Simulation summary

Compound & Space group & Case & Theory & Remark & Result & measured \\
\hline
Pb0.111Mg0.889Se & Fm-3m & random alloy & hybrid DFT (HSE06) & - & calculated band gap 2.40 eV & - \\
LaSc3Al8 & P3m1 & - & DFT (r2SCAN) & - & reflectance (450 nm) 59 %; reflectance (550 nm) 59 %; reflectance (633 nm) 60 %; reflectance (650 nm) 60 % & - \\
Sr8In2Al & Immm & - & DFT (r2SCAN) & - & states at the Fermi level per eV per atom of its element (Sr 4d) 0.52; states at the Fermi level per eV per atom of its element (In 5s) 0.015; states at the Fermi level per eV per atom of its element (In 5p) 0.23; states at the Fermi level per eV per atom of its element (Al 3p) 0.30 & - \\
Ba3CrN3 & P63/m & - & PBEsol+DMFT at 600 K, paramagnetic & - & paramagnet's gap by DMFT 0.0 eV & - \\
NiRe2O8 & P-3m1 & - & SCAN+rVV10 & - & volume 15.0 Å³/atom & - \\
HfFe4Ge2 & P42/mnm & - & DFT (r2SCAN) & - & sizes of spin moments (with spin-orbit coupling, Hf) 0.20 μB; sizes of spin moments (with spin-orbit coupling, Fe) 2.56 μB; net spin moment (with spin-orbit coupling) 9.49 μB per formula unit & - \\
MgPb4SSe4 & I4/m & - & DFT (PBEsol) & - & electron effective mass 0.19 m_e & - \\
Ba2Pd6AgGe & C2/m & - & DFT (r2SCAN) & - & colour CIELAB (L*) 77; colour CIELAB (a*) 0.00; colour CIELAB (b*) 0.00; colour CIELAB (C*) 0.00 & - \\
TaN & P-62m & - & DFT (r2SCAN) & - & mean linear thermal expansion (100 K) 1.6 ppm/K; mean linear thermal expansion (200 K) 3.1 ppm/K; mean linear thermal expansion (300 K) 4.1 ppm/K; mean linear thermal expansion (400 K) 4.7 ppm/K; mean linear thermal expansion (500 K) 5.0 ppm/K; mean linear thermal expansion (700 K) 5.4 ppm/K & linear thermal expansion coefficient = 3.2 10⁻⁶/K (ε, hexagonal) \\
CaCuP2O7 & P-1 & - & r2SCAN+U & - & volume 11.5 Å³/atom & CaCuP2O7 (P21/c): volume = 11.77 Å³/atom (diffraction) \\
CaAu2SnS4 & I222 & - & r2SCAN+rVV10 & elastically unstable & elastic constant (C44) 1.5 GPa; elastic constant (C55) 16.6 GPa; elastic constant (C66) -2.7 GPa & - \\
La3Au3Bi4 & I-43d & Bi self-interstitial (Bi(i)), in the growth that favours it most & r2SCAN+rVV10 with HSE06 band edges & - & formation energy with Fermi level at valence band top (charge -1) 4.33 eV & - \\
Nb5MoSb2 & P-4m2 & - & DFT (r2SCAN) & - & states at Fermi level with spin-orbit coupling 0.38 per eV per atom & - \\
ZrTi2Te & Cmcm & - & DFT (r2SCAN) & - & field gradient Vzz (Zr) 7.43 ×10²¹ V/m²; field gradient's asymmetry (Zr) 0.17; quadrupole coupling size (Zr) 31.6 MHz; highest NQR line (Zr) 9.43 MHz; field gradient Vzz (Ti) -1.93 ×10²¹ V/m²; field gradient's asymmetry (Ti) 0.45 & - \\
4H-ZnS & P63mc & antisite Zn on the S sublattice (ZnS), site 2a at 0 0 0.19 & r2SCAN with HSE06 band edges & further charges may be stable & zero phonon line (hole capture at charge +1) 1.74 eV; relaxation energy (hole capture at charge +1) 0.62 eV; mean phonon energy (hole capture at charge +1) 21 meV; lower bound on the Huang Rhys factor (hole capture at charge +1) 29.5; classical barrier to nonradiative capture (hole capture at charge +1) 0.51 eV; emission peak if radiative (hole capture at charge +1) 1.12 eV & - \\
RbMnThS3 & Cmcm & - & hybrid DFT (HSE06) & - & calculated gap of one spin 3.00 eV & - \\
Ga2Te3 & Imm2 & free carriers (electrons) & HSE06 + SOC & - & Seebeck coefficient at 600 K (doping 1e+18 per cm³) -588 μV/K; Seebeck coefficient at 600 K (doping 1e+19 per cm³) -392 μV/K; Seebeck coefficient at 600 K (doping 1e+20 per cm³) -208 μV/K; Seebeck coefficient at 600 K (doping 1e+21 per cm³) -84 μV/K & - \\
CaLaMg2 & P4/mmm & - & DFT (r2SCAN) & - & magnetic moment 0.10 μB/atom & - \\
La3Y13O24 & P1 & - & DFT (r2SCAN) & signs depend on the cell's orientation & piezoelectric stress coefficient (e21) 0.02 C/m²; piezoelectric stress coefficient (e22) 0.10 C/m²; piezoelectric stress coefficient (e23) 0.04 C/m²; piezoelectric stress coefficient (e24) -0.03 C/m²; piezoelectric stress coefficient (e25) -0.02 C/m²; piezoelectric stress coefficient (e26) -0.01 C/m² & - \\
La5SbP4 & C2/m & - & r2SCAN+rVV10 & - & shear modulus 43.9 GPa; Young's modulus 109 GPa; Poisson ratio 0.25; density 5.38 g/cm³; hydrostatic bulk modulus 72.0 GPa; universal anisotropy index 0.78 & - \\
MnFeO2 & P-4m2 & temperature: 300 & r2SCAN+U & - & share of the heat-carrying phonons' scattering that is by four-phonon collisions in r2SCAN+U at 300 K 18 %; free path beyond which half of the heat is carried at 300 K by the Boltzmann equation in r2SCAN+U 25.9 nm & - \\
In4BiSb2Se & I-42m & - & DFT (PBEsol) & - & lowest optical phonon at the zone centre (negative if imaginary) 29.50 cm⁻¹ & - \\
Ni2Ag2SnSb & P4mm & on the lattice of Ag2Au2SnSb & DFT (r2SCAN) & - & lowest optical phonon at the zone centre (negative if imaginary) -78.86 cm⁻¹ & - \\
Al4PAs3 & P3m1 & - & r2SCAN+rVV10 & - & hole mass (harmonic mean over directions) 0.354 m_e & - \\
K2S2 & P-62m & - & hybrid DFT (HSE06) & - & calculated least direct gap 2.95 eV; calculated band gap with spin-orbit coupling 2.55 eV & - \\
AuZnI3 & C2/m & on the lattice of InZnI3 & rev-vdW-DF2 & doubtful: a control may not isolate what it is meant to, or may not be quite as described & onset of strong absorption (10 per μm) 2.464 eV; reflectance at 589 nm 21.73 %; refractive index at 589 nm 2.746; extinction coefficient at 589 nm 0.018; refractive index at 193 nm 2.011; extinction coefficient at 193 nm 1.524 & - \\
Sr2PdAuN & P4/mmm & - & DFT (r2SCAN) & - & magnetic moment 0.00 μB/atom & - \\
AuF & P21/m & at 300 K & r2SCAN+rVV10 & - & lattice thermal conductivity within one 100 nm grain (a) 1.8 W/(m K); lattice thermal conductivity within one 100 nm grain (b) 19 W/(m K); lattice thermal conductivity within one 100 nm grain (c) 2.6 W/(m K) & - \\
AlGaAs2(100) (P-4m2) [zincblende (110)] covered by Cr2AlC(10-10) (P63/mmc) & - & - & r2SCAN+rVV10 & this method failed a lab check: work of separation & work of separation 1.05 J/m² & - \\
CaPtTeO6 & P312 & mobile holes (h⁺) & r2SCAN + SOC & The holes are so heavy that they may hop rather than move in bands, which the calculation assumes & highest power factor over relaxation time (300 K) 14 ×10¹⁰ W/(m K² s); highest power factor over relaxation time (600 K) 14 ×10¹⁰ W/(m K² s); highest power factor over relaxation time (900 K) 13 ×10¹⁰ W/(m K² s) & - \\
YPdSb & P63mc & - & DFT (r2SCAN) & - & field gradient Vzz (Y) 1.60 ×10²¹ V/m²; field gradient's asymmetry (Y) 0.00; field gradient Vzz (Pd) -0.64 ×10²¹ V/m²; field gradient's asymmetry (Pd) 0.00; quadrupole coupling size (Pd) 10.2 MHz; highest NQR line (Pd) 3.06 MHz & - \\
WAlGe & Fdd2 & - & DFT (r2SCAN) & - & bulk modulus 189 GPa & - \\